Calculated properties

| formula | space group | theory | G$_{iso}$ [GPa] | isotropic Young's modulus [GPa] | effective isotropic Poisson ratio | elastic stiffness coefficient c$_{11}$ [GPa] | elastic stiffness coefficient c$_{12}$ [GPa] | elastic stiffness coefficient c$_{13}$ [GPa] | expt. |
|---|---|---|---|---|---|---|---|---|---|
| cubic perovskite SrGeO$_{3}$ | - | DFT-PBEsol | 128 | 311 | 0.213 | 317 | 112 | 112 | - |
| beta-Ga$_{2}$O$_{3}$ | C2/m, #12 | PBE0 | 79.9 | 209 | 0.309 | 247 | 128 | 135 | shear modulus = 88 GPa (β, Voigt average from measured single-crystal stiffnesses), Young's modulus = 261 GPa (β, single crystal, thin suspended crystal, nanomechanical resonator), Poisson's ratio = 0.31 (single crystal, resonant ultrasound spectroscopy) |
| DyVO4 | I41/amd | revTPSS | 50.0 | 134 | 0.335 | 243 | 47.7 | 84.5 | C11 = 242 GPa (tetragonal I4_1/amd, 298 K, Brillouin scattering), C12 = 50 GPa (tetragonal I4_1/amd, 298 K, Brillouin scattering) |
| Ti2SnC MAX phase | P63/mmc | OFR2 | 99.3 | 243 | 0.226 | 278 | 87.3 | 79.7 | shear modulus = 83.9 GPa, Young's modulus = 207.4 GPa, Poisson's ratio = 0.24 |
| chalcopyrite CuInTe$_{2}$ | - | LAK | 21.2 | 54.7 | 0.289 | 60.0 | 34.0 | 34.3 | Young's modulus = 64 GPa (chalcopyrite, ultrasound), Poisson's ratio = 0.313 |
| rock-salt RbBr | - | DFT-r2SCAN | 7.07 | 18.2 | 0.284 | 34.4 | 3.8 | 3.8 | shear modulus = 6.46 GPa (rock salt, single crystal, 300 K, Hill average of measured single-crystal constants, ultrasonic pulse), Young's modulus = 16.71 GPa (NaCl structure, polycrystal, 298 K, Voigt-Reuss-Hill average of single-crystal constants, from single-crystal elastic constants), Poisson's ratio = 0.29 (polycrystal, 298 K), C11 = 31.85 GPa (rock salt, single crystal), C12 = 4.8 GPa (single crystal) |
| scheelite-type BaWO4 | I41/a | RPBE | 19.7 | 51.7 | 0.312 | 75.6 | 35.4 | 31.9 | - |
| cubic Co$_{3}$O$_{4}$ | - | RPBE | 81.1 | 213 | 0.311 | 276 | 142 | 142 | shear modulus = 83.7 GPa (polycrystal, 295 K, resonant ultrasound spectroscopy), Young's modulus = 219 GPa (polycrystal, 295 K, resonant ultrasound spectroscopy), Poisson's ratio = 0.308 (polycrystal, 295 K, resonant ultrasound spectroscopy) |
| BiCuOSe | P4/nmm, #129 | RPBE | 24.1 | 64.5 | 0.339 | 123 | 50.1 | 45.6 | Young's modulus = 78.8 GPa (powder, 300 K), Poisson's ratio = 0.25 (298 K) |